Calculated properties

Task: estimate the r2SCAN result for Ti₄O₃N in Pm3̄m.
Answer: elastic stiffness constant C11 532 GPa, elastic stiffness constant C12 79.7 GPa and elastic stiffness constant C44 64.8 GPa

Q: What does r2SCAN give for Ni₅ZnTe in P4/mmm?
A: The resistivity × MFP, worst axis is 30.6 ×10⁻¹⁶ Ω m².

Q: What does HSE06+SOC give for electrons in As₂Te₂Se in R3̄m?
A: The maximum S²σ/τ at 300 K for abs(S) ≥ 100 μV/K is 5.6 ×10¹⁰ W/(m K² s).

Q: What does r2SCAN+U give for FeInGaO4 in Imma?
A: The electron effective mass is 0.29 m0.

Experimentally, unstrained AuCu (P4/mmm) has a volume of 14.39 Å³/atom (diffraction).
Q: What does EAM (force field) give for L10 AuCu in P4/mmm (+1.6% [110] uniaxial strain) (remark: doubtful: it relaxed to a cell whose proportions differ from the given one's by over 8%)?
A: The atomic volume is 14.2 A^3/atom.

Q: What does r2SCAN+rVV10 give for C₄H₅CdN₃O₆ in P2₁/c?
A: The interlayer binding energy without relaxation of the isolated layer is 61.4 meV Å⁻², the interlayer distance in the bulk crystal is 7.38 Å and the nearest atom-pair distance across the interlayer gap is 1.64 Å.

Q: What does r2SCAN+rVV10 shifted to the HSE06 gap give for protactinium(IV) bromide in I4₁/amd?
A: The direct optical absorption onset E_onset at 1 μm⁻¹ is 3.56 eV, the calculated excess of the optical onset over the energy gap is 0.54 eV, the direct optical absorption onset E_onset at 10 μm⁻¹ is 4.94 eV, the α_dir(589 nm) is 0.00 per μm and the ideal solar conversion efficiency of a 0.5 micron thick PV cell without phonon-assisted absorption is 1.4 %.

Task: estimate the PBEsol result for Li₂SrSe₂ in P3̄m1.
Answer: atomic volume 22.5 A^3/atom

Q: What does r2SCAN give for SrPd₂Sn₂ in P4/nmm?
A: The calculated band gap with SOC is 0.00 eV.

Q: What does r2SCAN shifted to the HSE06 gap give for Ca5N2Se2 in C2/m?
A: The long-wavelength refractive index is 2.30, the optical dielectric constant is 5.29, the n(589 nm) is 2.52, the double refraction at long wavelengths is 0.065, the birefringence Δn at 589 nm is 0.064 and the direct optical absorption onset E_onset at 1 μm⁻¹ is 2.43 eV.

Q: What does r2SCAN give for Fe₇CoN₂ in Fm3̄m?
A: The cobalt site moment is 2.06 μ_B and the nitrogen site moment is 0.06 μ_B.

Q: What does r2SCAN give for Ca₂NiP in Amm2?
A: The spontaneous magnetization is 0.037 T and the P(EF) is 9 %.

Q: What does LDA give for TaW₂Mo₅ in P4/mmm (remark: doubtful: it includes the strain energy of another functional's geometry)?
A: The ΔE relative to the I4/mmm configuration is -0.859 meV/atom.

Q: What does r2SCAN give for a neutral Al vacancy in FeAl3Si2 in Pbcn (site 8d at 0.14 0.37 0.14, Al-rich)?
A: The E_f is 1.17 eV.

Task: estimate the r2SCAN+rVV10 result for Ag₂SnSiTe₄(110) in Fmm2 (Te-terminated, with Te and Ag₂SnSi beneath).
Answer: specific surface energy 0.33 J/m2

Task: estimate the HSE06 result for Ca₂BiSbO₆ in R3.
Answer: optical dielectric constant 4.24, refr. index 2.06, refractive index anisotropy (Δn) 0.012, reflectance R (hν < Eg) 0.120 and electronic polarisability 17.6 Å³ per formula unit